Calculations on Cu$_6$TiVSe$_8$ (#115) with r²SCAN yield a plasma frequency of 1.64 eV, a rms Fermi velocity of 2.04 ×10⁵ m/s and a resistivity times mean free path of 41.1 ×10⁻¹⁶ Ω m².

With r²SCAN, we obtain for CaScHfPt2 (I-4m2) a plasma frequency of 3.24 eV, a rms Fermi velocity of 3.45 ×10⁵ m/s, a resistivity times mean free path of 17.4 ×10⁻¹⁶ Ω m², a lowest plasma frequency of 3.19 eV, a highest plasma frequency of 3.34 eV and a resistivity times mean free path along best axis of 16.3 ×10⁻¹⁶ Ω m².

With r²SCAN, we obtain for TmRhAl (#62) a plasma frequency of 3.74 eV, a rms Fermi velocity of 4.36 ×10⁵ m/s, a resistivity times mean free path of 16.4 ×10⁻¹⁶ Ω m², a lowest plasma frequency of 2.17 eV, a highest plasma frequency of 4.85 eV and a resistivity times mean free path along best axis of 9.92 ×10⁻¹⁶ Ω m².

Calculations on Ba$_2$Pd$_{12}$Bi$_7$ (#147) with r²SCAN yield a plasma frequency of 2.67 eV, a rms Fermi velocity of 3.48 ×10⁵ m/s, a resistivity times mean free path of 25.8 ×10⁻¹⁶ Ω m², a lowest plasma frequency of 2.40 eV, a highest plasma frequency of 3.14 eV and a resistivity times mean free path along best axis of 19.8 ×10⁻¹⁶ Ω m².

With r²SCAN, we obtain for Sr$_3$AgIn (#63) a plasma frequency of 3.01 eV, a rms Fermi velocity of 4.04 ×10⁵ m/s, a resistivity times mean free path of 24.4 ×10⁻¹⁶ Ω m², a lowest plasma frequency of 2.73 eV, a highest plasma frequency of 3.23 eV and a resistivity times mean free path along best axis of 20.9 ×10⁻¹⁶ Ω m².

Calculations on Cu$_2$RhSe$_2$S (#12) with r²SCAN yield a plasma frequency of 2.00 eV, a rms Fermi velocity of 2.42 ×10⁵ m/s, a resistivity times mean free path of 31.8 ×10⁻¹⁶ Ω m², a lowest plasma frequency of 1.05 eV, a highest plasma frequency of 2.94 eV and a resistivity times mean free path along best axis of 15.0 ×10⁻¹⁶ Ω m².

Calculations on Sr$_3$Ni$_2$Ir$_7$ (#166) with r²SCAN yield a plasma frequency of 3.39 eV, a rms Fermi velocity of 3.15 ×10⁵ m/s, a resistivity times mean free path of 14.6 ×10⁻¹⁶ Ω m², a lowest plasma frequency of 2.68 eV, a highest plasma frequency of 3.69 eV and a resistivity times mean free path along best axis of 12.8 ×10⁻¹⁶ Ω m².

Calculations on SrPd$_2$Sn (#166) with r²SCAN yield a plasma frequency of 6.02 eV, a rms Fermi velocity of 8.33 ×10⁵ m/s, a resistivity times mean free path of 12.0 ×10⁻¹⁶ Ω m², a lowest plasma frequency of 2.90 eV, a highest plasma frequency of 7.08 eV and a resistivity times mean free path along best axis of 8.90 ×10⁻¹⁶ Ω m².

Calculations on Ba$_2$AuGa$_4$Al$_3$ (#115) with r²SCAN yield a plasma frequency of 4.30 eV, a rms Fermi velocity of 6.86 ×10⁵ m/s, a resistivity times mean free path of 19.5 ×10⁻¹⁶ Ω m², a lowest plasma frequency of 2.97 eV, a highest plasma frequency of 4.83 eV and a resistivity times mean free path along best axis of 15.5 ×10⁻¹⁶ Ω m².

With r²SCAN, we obtain for Y$_3$PdAg$_2$ (#123) a plasma frequency of 5.13 eV, a rms Fermi velocity of 5.84 ×10⁵ m/s, a resistivity times mean free path of 11.6 ×10⁻¹⁶ Ω m², a lowest plasma frequency of 4.66 eV, a highest plasma frequency of 5.35 eV and a resistivity times mean free path along best axis of 10.7 ×10⁻¹⁶ Ω m².

With r²SCAN, we obtain for Y$_2$RuPt$_3$Ge$_4$ (#115) a plasma frequency of 4.04 eV, a rms Fermi velocity of 5.78 ×10⁵ m/s, a resistivity times mean free path of 17.8 ×10⁻¹⁶ Ω m², a lowest plasma frequency of 2.01 eV, a highest plasma frequency of 4.75 eV and a resistivity times mean free path along best axis of 13.0 ×10⁻¹⁶ Ω m².

With r²SCAN, we obtain for Zr$_4$GaC$_2$Sb (#187) a plasma frequency of 4.11 eV, a rms Fermi velocity of 5.46 ×10⁵ m/s, a resistivity times mean free path of 16.4 ×10⁻¹⁶ Ω m², a lowest plasma frequency of 2.37 eV, a highest plasma frequency of 4.75 eV and a resistivity times mean free path along best axis of 12.6 ×10⁻¹⁶ Ω m².

Calculations on Rh$_3$Te$_2$ (#63) with r²SCAN yield a plasma frequency of 3.63 eV, a rms Fermi velocity of 3.82 ×10⁵ m/s, a resistivity times mean free path of 16.9 ×10⁻¹⁶ Ω m², a lowest plasma frequency of 3.02 eV, a highest plasma frequency of 4.59 eV and a resistivity times mean free path along best axis of 10.6 ×10⁻¹⁶ Ω m².

With r²SCAN, we obtain for BaPd$_2$GaSb (#129) a plasma frequency of 3.92 eV, a rms Fermi velocity of 5.10 ×10⁵ m/s, a resistivity times mean free path of 18.1 ×10⁻¹⁶ Ω m², a lowest plasma frequency of 3.80 eV, a highest plasma frequency of 3.98 eV and a resistivity times mean free path along best axis of 17.3 ×10⁻¹⁶ Ω m².

With r2SCAN+U, we obtain for Sr$_2$FeVO$_6$ (#123) a plasma frequency of 1.99 eV, a rms Fermi velocity of 4.12 ×10⁵ m/s, a resistivity times mean free path of 51.3 ×10⁻¹⁶ Ω m², a lowest plasma frequency of 0.10 eV, a highest plasma frequency of 2.44 eV and a resistivity times mean free path along best axis of 34.2 ×10⁻¹⁶ Ω m².

Calculations on Ti2V3Cr (R-3m) with r²SCAN yield a plasma frequency of 3.24 eV, a rms Fermi velocity of 1.95 ×10⁵ m/s, a resistivity times mean free path of 11.4 ×10⁻¹⁶ Ω m², a lowest plasma frequency of 3.14 eV, a highest plasma frequency of 3.29 eV and a resistivity times mean free path along best axis of 10.8 ×10⁻¹⁶ Ω m².

With r²SCAN, we obtain for KBa$_2$Os$_3$O$_{12}$ (#166) a plasma frequency of 0.93 eV, a rms Fermi velocity of 2.23 ×10⁵ m/s, a resistivity times mean free path of 134 ×10⁻¹⁶ Ω m², a lowest plasma frequency of 0.16 eV, a highest plasma frequency of 1.13 eV and a resistivity times mean free path along best axis of 90.4 ×10⁻¹⁶ Ω m².

With r²SCAN, we obtain for LaRh$_3$GeB (#63) a plasma frequency of 2.53 eV, a rms Fermi velocity of 3.83 ×10⁵ m/s, a resistivity times mean free path of 30.5 ×10⁻¹⁶ Ω m², a lowest plasma frequency of 2.08 eV, a highest plasma frequency of 2.78 eV and a resistivity times mean free path along best axis of 25.1 ×10⁻¹⁶ Ω m².

With r²SCAN, we obtain for LaAg$_2$In$_2$ (#139) a plasma frequency of 5.10 eV, a rms Fermi velocity of 6.76 ×10⁵ m/s, a resistivity times mean free path of 13.9 ×10⁻¹⁶ Ω m², a lowest plasma frequency of 4.76 eV, a highest plasma frequency of 5.72 eV and a resistivity times mean free path along best axis of 11.5 ×10⁻¹⁶ Ω m².

Calculations on BaCa2Pd (Cmcm) with r²SCAN yield a plasma frequency of 2.21 eV, a rms Fermi velocity of 3.81 ×10⁵ m/s, a resistivity times mean free path of 40.6 ×10⁻¹⁶ Ω m², a lowest plasma frequency of 2.11 eV, a highest plasma frequency of 2.31 eV and a resistivity times mean free path along best axis of 35.4 ×10⁻¹⁶ Ω m².

With r²SCAN, we obtain for Cs$_3$CuF$_7$ (#127) a plasma frequency of 0.57 eV, a rms Fermi velocity of 0.61 ×10⁵ m/s, a resistivity times mean free path of 147 ×10⁻¹⁶ Ω m², a lowest plasma frequency of 0.09 eV, a highest plasma frequency of 0.70 eV and a resistivity times mean free path along best axis of 104 ×10⁻¹⁶ Ω m².

Calculations on CeIr$_3$ (#166) with r²SCAN yield a plasma frequency of 2.28 eV, a rms Fermi velocity of 2.27 ×10⁵ m/s, a resistivity times mean free path of 22.6 ×10⁻¹⁶ Ω m², a lowest plasma frequency of 2.16 eV, a highest plasma frequency of 2.51 eV and a resistivity times mean free path along best axis of 20.2 ×10⁻¹⁶ Ω m².

With r²SCAN, we obtain for BaNiIn2 (Cmcm) a plasma frequency of 3.51 eV, a rms Fermi velocity of 4.82 ×10⁵ m/s, a resistivity times mean free path of 20.2 ×10⁻¹⁶ Ω m², a lowest plasma frequency of 3.03 eV, a highest plasma frequency of 3.82 eV and a resistivity times mean free path along best axis of 17.6 ×10⁻¹⁶ Ω m².

Calculations on Ni$_2$CoSe$_6$ (#12) with r2SCAN+rVV10 yield a plasma frequency of 2.67 eV, a rms Fermi velocity of 4.13 ×10⁵ m/s, a resistivity times mean free path of 32.4 ×10⁻¹⁶ Ω m², a lowest plasma frequency of 1.79 eV, a highest plasma frequency of 3.12 eV and a resistivity times mean free path along best axis of 26.4 ×10⁻¹⁶ Ω m².

With r²SCAN, we obtain for Ca$_2$RuZn$_3$ (#166) a plasma frequency of 3.24 eV, a rms Fermi velocity of 4.05 ×10⁵ m/s, a resistivity times mean free path of 20.7 ×10⁻¹⁶ Ω m², a lowest plasma frequency of 3.05 eV, a highest plasma frequency of 3.60 eV and a resistivity times mean free path along best axis of 17.0 ×10⁻¹⁶ Ω m².

With r²SCAN, we obtain for Sn$_2$PSe (#166) a plasma frequency of 5.67 eV, a rms Fermi velocity of 7.87 ×10⁵ m/s, a resistivity times mean free path of 13.4 ×10⁻¹⁶ Ω m², a lowest plasma frequency of 5.57 eV, a highest plasma frequency of 5.72 eV and a resistivity times mean free path along best axis of 13.3 ×10⁻¹⁶ Ω m².

Calculations on CoZnSn (#11) with r²SCAN yield a plasma frequency of 4.97 eV, a rms Fermi velocity of 6.35 ×10⁵ m/s, a resistivity times mean free path of 15.0 ×10⁻¹⁶ Ω m², a lowest plasma frequency of 4.26 eV, a highest plasma frequency of 5.51 eV and a resistivity times mean free path along best axis of 12.6 ×10⁻¹⁶ Ω m².

With r²SCAN, we obtain for Ca3Pb (Pm-3m) a plasma frequency of 0.49 eV, a rms Fermi velocity of 2.32 ×10⁵ m/s and a resistivity times mean free path of 541 ×10⁻¹⁶ Ω m².

Calculations on Mn$_2$Ni$_3$Si (#194) with r²SCAN yield a plasma frequency of 2.53 eV, a rms Fermi velocity of 2.33 ×10⁵ m/s, a resistivity times mean free path of 20.0 ×10⁻¹⁶ Ω m², a lowest plasma frequency of 2.50 eV, a highest plasma frequency of 2.60 eV and a resistivity times mean free path along best axis of 19.8 ×10⁻¹⁶ Ω m².

Calculations on SrRuO$_3$ (monostrontium ruthenate) (#167) with r²SCAN yield a plasma frequency of 2.95 eV, a rms Fermi velocity of 4.26 ×10⁵ m/s, a resistivity times mean free path of 25.0 ×10⁻¹⁶ Ω m², a lowest plasma frequency of 2.94 eV, a highest plasma frequency of 2.97 eV and a resistivity times mean free path along best axis of 24.8 ×10⁻¹⁶ Ω m². In experiments on SrRuO3 (Pnma), the plasma energy is 3.41 eV (film, Drude-Lorentz fit to ellipsometry).

Calculations on MgAu$_4$Bi$_5$ (#12) with r2SCAN+rVV10 yield a plasma frequency of 3.71 eV, a rms Fermi velocity of 6.70 ×10⁵ m/s, a resistivity times mean free path of 25.7 ×10⁻¹⁶ Ω m², a lowest plasma frequency of 2.97 eV, a highest plasma frequency of 4.33 eV and a resistivity times mean free path along best axis of 20.2 ×10⁻¹⁶ Ω m².

Calculations on AuCu3-type NdPt$_3$ with r²SCAN yield a plasma frequency of 4.91 eV, a rms Fermi velocity of 5.09 ×10⁵ m/s and a resistivity times mean free path of 12.2 ×10⁻¹⁶ Ω m².